Calculated properties

tetragonal AlPt4Sc2Si3 in #115; DFT (r2SCAN); mean ε2 over 800–2500 nm (interband only, no Drude term) 25
trigonal Se6SnTi2 in #162, same cell size and shape as Hf2SnSe6; DFT (LDA); calculated electronic band gap 0.00 eV
orthorhombic Al4MnY in #51; DFT (r2SCAN); partial DOS of Y 4d states at E_F per eV and Y atom 0.32; partial DOS of Mn 3d states at E_F per eV and Mn atom 0.78; partial DOS of Al 3p states at E_F per eV and Al atom 0.15
tetragonal Hf4Rh3Ru in #139, Ta replacing Hf (Ta(Hf)), substituted fraction x = 1/16; DFT (LDA); DOS within ~0.4 eV of E_F 0.818 states/eV per atom
monoclinic CoTe4Ti in #10; r2SCAN+rVV10; energy per unit area required to peel a layer from the bulk 20.9 meV/Å^2; layer exfoliation energy (ΔE_exf) 83 meV per atom; N(E_F) of the monolayer 0.36 per eV per atom; work function of the layer 5.01 eV; monolayer thickness excluding van der Waals radii 3.41 Å
Cu13Zn3 in P-6m2; DFT (r2SCAN); ρλ product along the least favorable axis 8.86 ×10⁻¹⁶ Ω m²
monoclinic Au2Mn2Pd in #12; DFT (r2SCAN); partial DOS of Mn 3d states at E_F per eV and Mn atom 0.26; partial DOS of Pd 4d states at E_F per eV and Pd atom 0.17; partial DOS of Au 5d states at E_F per eV and Au atom 0.059
tetragonal ordered Sr0.5Ca0.5O in #141; r2SCAN shifted to the HSE06 gap; n_∞ 1.82; high-frequency dielectric constant 3.32; real refractive index (589 nm) 1.85; optical birefringence (λ → ∞) 0.001; birefringence Δn at 589 nm 0.001; reciprocal dispersive power 39
rhombohedral AsGa5N4 in #160; DFT-PBEsol; cell volume per atom 13.2 Å3/atom
CoNi2 in P-3m1, (0001) surface, 6.0 Å film; DFT-PBEsol; net magnetic moment μ 1.06 μB per atom
green phase Er211; r2SCANh; unit-cell parameter a 12.030 Å; lattice parameter b 5.604 Å; c 7.064 Å [experimental value: a = 12.142, b = 5.646, c = 7.107 Å (diffraction, on the paper's own axes)]
rhombohedral Ba2CuFO2 in #166, neutral vacancy on the Ba sublattice (V(Ba)), simulation box of 42 atoms; DFT-PBEsol; total magnetic moment per cell 2 μ_B; largest on-site spin moment 0.210 μ_B